DFT results

| formula | symmetry | expt. | method | result |
|---|---|---|---|---|
| PuGe2 | I41/amd, tetragonal | - | r2SCAN | net magnetic moment 0.0 μB per atom |
| CePdGa5 | P4/mmm, tetragonal | - | r2SCAN | field gradient Vzz (Pd) -2.81 ×10²¹ V/m²; field gradient's asymmetry (Pd) 0.00; quadrupole coupling size (Pd) 44.8 MHz; highest NQR line (Pd) 13.4 MHz |
| Ba2Ca2IBr7 | Cm | - | DD-r2SCANH | calculated band gap 6.4 eV |
| Sn2CGe | P-4m2, tetragonal | - | r2SCAN | lowest optical phonon at the zone centre (negative if imaginary) 47.30 cm⁻¹ |
| ScMnFe4 | F-43m, cubic | - | r2SCAN+rVV10 | formation energy 0.0 eV per atom |
| Sr2Au3In4Ga | P-4m2 | - | r2SCAN | width of hyperbolic range 0.00 eV; mean interband ε2 from 800 to 2500 nm 32 |
| RbK2CrF8 | P2/m, monoclinic | - | r2SCAN+U | field gradient Vzz (Rb) 3.70 ×10²¹ V/m²; field gradient's asymmetry (Rb) 0.26; quadrupole coupling size (Rb) 11.9 MHz; highest NQR line (Rb) 6.03 MHz; field gradient Vzz (K) -1.33 ×10²¹ V/m²; field gradient's asymmetry (K) 0.98 |
| MnI2·2H2O | C2/m, monoclinic | - | r2SCAN+U+rVV10 | mean electron effective mass 2.10 electron masses |
| Sc2InYN4 | P2/m, monoclinic | - | LDA | mean electron effective mass 0.25 electron masses |
| HfTi2C3 | P-3m1 | - | HSE06 | calculated band gap 0.0 eV |
| Sr3Ti2SnO9 | P-3m1, trigonal | - | SevenNet-l3i5 (machine-learned potential) | formation energy -2.8 eV per atom |
| scheelite-type YVO4 | I41/a | a = 5.04, c = 11.24 Å (powder, X-ray diffraction); YVO4 (I41/amd): density = 4.22 g/cm³ (298 K) | PBEsol | lattice constant a 5.005 Å; lattice constant c 11.13 Å; density 4.855 g/cm³; mean distance to the nearest neighbour 1.825 Å |